DFT results

* rhombohedral EuSn2P2 [R-3m, no. 166]: r²SCAN+rVV10 L* (CIELAB colour) 72, CIELAB a* 0.00, CIELAB b* (+ yellow, − blue) -5, chroma (C*ab) 5
* orthorhombic Sr2Ir3Ge5 [Ibam, no. 72]: r²SCAN computed band gap 0.00 eV
* tetragonal Y6AgAl [I4/mmm, no. 139]: r²SCAN elastic modulus c11 91.4 GPa, elastic modulus c12 22.3 GPa, elastic modulus c13 40.5 GPa, elastic modulus c33 68.3 GPa, elastic modulus c44 43.9 GPa, elastic modulus c66 28.7 GPa
* tetragonal NaNiPS4 [I4/mcm, no. 140]: r²SCAN shifted to the HSE06 gap direct absorption onset at α = 1 μm⁻¹ 3.23 eV, computed absorption onset energy minus bandgap 0.62 eV, direct absorption onset at α = 10 μm⁻¹ 3.37 eV, α_direct at λ = 589 nm 0.00 per μm, ideal solar cell efficiency for a 0.5 μm thick absorber with direct absorption only 2.2 %
* SrCa2Te3 [P-3m1]: r²SCAN shifted to the HSE06 gap + SOC refractive index at 589 nm (E ⊥ c) 2.56, RI at 589 nm (along c) 2.57
* BiITe on MoSe2: HSE06 with r²SCAN's spin-orbit shift computed bandgap of MoSe2 1.79 eV
* orthorhombic Sr5Sb2O2 [Ima2, no. 46]: r²SCAN+rVV10 electron effective mass for density of states calculations 0.81 m_0, electron effective density of states (Nc) at 300 K 1.8e+19 per cm³, energy difference between the first and second conduction bands 0.00 eV, hole mass 0.54 m_0, DOS effective mass m*_DOS (holes) 1.1 m_0, 300 K effective density of valence-band states NV 3.1e+19 per cm³
* orthorhombic copper(II) sulfate (CuSO4) [Pban, no. 50]: r²SCAN+U+rVV10 mean atomic volume 11.4 Å³ per atom [measured: CuSO4 (Pnma): volume 11.30 Å³/atom (diffraction)]
* Li6CrO5Br [I-4m2]: r²SCAN+U Vzz(Cr) 10.0 ×10²¹ V/m², (Vxx − Vyy)/Vzz at the Cr site 0.00, Cr NQCC (absolute value) 36.3 MHz, frequency of the uppermost Cr NQR line 18.2 MHz, Vzz(Br) 0.40 ×10²¹ V/m², (Vxx − Vyy)/Vzz at the Br site 0.00
* Ta2MoCN2 [Pm]: HSE (remark: doubtful: it includes the strain energy of another functional's geometry) formation energy per atom -0.72 eV/atom
* RbBS3 [P21/c]: r²SCAN electron effective mass for density of states calculations 3.6 m_0, electron effective density of states (Nc) at 300 K 1.7e+20 per cm³, energy difference between the first and second conduction bands 0.00 eV, hole mass 2.0 m_0, DOS effective mass m*_DOS (holes) 2.8 m_0, 300 K effective density of valence-band states NV 1.2e+20 per cm³
* CuAlTeS [Cc]: r²SCAN elastic modulus c44 45.3 GPa, elastic modulus c55 45.8 GPa, elastic modulus c66 21.5 GPa, elastic modulus c15 -1.8 GPa, elastic modulus c25 0.8 GPa, elastic modulus c35 -1.7 GPa
* amorphous ZnSnAlOx (Zn:Sn:Al = 61:32:7): r²SCAN+rVV10 (remark: a learned potential made the glass; this method failed its lab check; its conductivities tend to be low) Allen-Feldman thermal conductivity at 300 K 0.808 W m-1 K-1, thermal diffusivity D at T = 300 K 0.304 mm²/s
* monoclinic Na3CeSc2S6 [C2/m, no. 12]: r²SCAN me* along b 0.81 m_0, conduction-band effective mass 9° off the bc-plane normal 0.86 m_0, me* (9° from [001]) 1.1 m_0
* triclinic TiAsO3 [P-1, no. 2]: r²SCAN+U+rVV10 density 4.15 g/cc, decomposition energy ΔEd (compound minus competing phases) 175 meV/atom
* beta-zinc pyrovanadate: HSE a-axis length 6.938 Å, unit-cell parameter b 8.411 Å, lattice parameter c 5.001 Å, density 4.130 g/cc, mean nearest-neighbour (NN) spacing 1.749 Å, β (conventional cell) 108.3 deg
* cubic K2CoF6 [Fm-3m, no. 225]: CHGNet 0.3.0 (machine-learned potential) mean atomic volume 15.9 Å³ per atom
* trigonal Cs2LiMnBr6 [P-3m1, no. 164]: r²SCAN+U+rVV10 μ0M 0.15 T, Fermi-level spin polarization 100 %
* monoclinic Na3Fe3(PO4)4 [C2/c, no. 15]: HSE magnitude of the largest Fe magnetic moment within atomic spheres 4.06 μB, magnitude of the largest O magnetic moment within atomic spheres 0.11 μB
* tetragonal LaZr2Ag [P4mm, no. 99]: r²SCAN elastic modulus c11 116 GPa, elastic modulus c12 26.8 GPa, elastic modulus c13 61.6 GPa, elastic modulus c33 101 GPa, elastic modulus c44 40.9 GPa, elastic modulus c66 27.0 GPa
* trigonal Ni2Ga2Al [P-3m1, no. 164], biaxially strained by +0.5% in the (0001) plane: HSE lowest zone-centre optic mode frequency (negative when imaginary) 152.3 1/cm
* tetragonal Mn2Ni4SiGe [P4/mmm, no. 123]: GGA-PBEsol lowest zone-centre optic mode frequency (negative when imaginary) 143.8 1/cm
* GaAlB2N4 [Pm], +3% biaxial strain in the (010) plane: DFT-LDA mean atomic volume 8.4 Å³ per atom
* RbAgO2 [Pmmm]: r²SCAN lowest zone-centre optic mode frequency (negative when imaginary) 77.68 1/cm
* monoclinic Sb4Se3S3 [P2_1/m, no. 11], XPS Sb 3d5/2 signal: HSE core-electron binding energy (CEBE) measured from the VB top 525.80 eV
* tetragonal KRbH2F4 [I422, no. 97]: GGA-PBEsol lowest zone-centre optic mode frequency (negative when imaginary) 83.56 1/cm, ε∞ (isotropic average) 1.968, zero-frequency electronic refractive index (directional average) 1.403, optical anisotropy Δn (ne − no) -0.019
* monoclinic CaY2ZrN4 [P2/m, no. 10]: r²SCAN reflectivity for light of wavelength 450 nm 26 %, reflectivity for light of wavelength 550 nm 27 %, reflectivity for light of wavelength 633 nm 29 %, reflectivity for light of wavelength 650 nm 29 %
* Pb0.738Ti0.262O2 [P4_2/mnm, no. 136], chemically disordered alloy: r²SCAN mean atomic volume 13.1 Å³ per atom
* monoclinic LiBrO4·H2O(10-1) surface [C2/c, no. 15], outermost layer O, subsurface BrO2H: r²SCAN computed E_gap at the surface 3.79 eV
* MgZn4Se5 [P3m1]: r²SCAN+rVV10 mean atomic volume 23.1 Å³ per atom
* Li4MoO5 [P-1], at 300 K: r²SCAN κph 2.7 W m-1 K-1, isotopically pure lattice thermal conductivity 2.7 W m-1 K-1, κL at 100 nm grain size 2.3 W m-1 K-1, thermal diffusivity due to phonons 0.78 mm²/s, CV/V 3.50 MJ/(m³ K), heat-capacity-weighted anharmonic linewidth-to-frequency ratio in percent 6.1
* orthorhombic LaBiSe3 [Cmcm, no. 63]: r²SCAN+rVV10 conduction-band effective mass 0.67 m_0